According to r²SCAN, MgZn7 in Fm-3m has a bulk modulus K of 76 GPa. According to r2SCAN+rVV10, monoclinic Sc5SnTe5 in #12 has a bulk modulus K of 57 GPa. According to GGA-PBEsol, tetragonal CaMgSb in #139 has a bulk modulus K of 46 GPa. According to PET-OMat-S (machine-learned potential), hexagonal Ti4AgC2Sb in #187 has a bulk modulus K of 124 GPa. According to r²SCAN, Fe2Ni3Ir2 in C2/m has a bulk modulus K of 235 GPa. According to r²SCAN, orthorhombic Ba2CdBi2 in #36 has a bulk modulus K of 28 GPa. According to r²SCAN, Sr3AlSi3 in C2/m has a bulk modulus K of 44 GPa. According to r²SCAN, orthorhombic Mg4PtGa3 in #25 has a bulk modulus K of 61 GPa. According to rev-vdW-DF2, antifluorite disodium sulfide has a bulk modulus K of 29 GPa. Experiment gives it a bulk modulus of 49.4 GPa (antifluorite). At the HSE level, perovskite YTiO3 in #62 shows a bulk modulus K of 190 GPa. In experiments on YTiO3 (Pnma), the bulk modulus is 163 GPa (orthorhombic perovskite (GdFeO3 type), 295 K, synchrotron powder XRD in diamond-anvil cell). At the r2SCAN+U+rVV10 level, monoclinic Cu2Si3O7 in #11 shows a bulk modulus K of 33 GPa. According to r²SCAN, monoclinic ThB4O8 in #15 has a bulk modulus K of 168 GPa.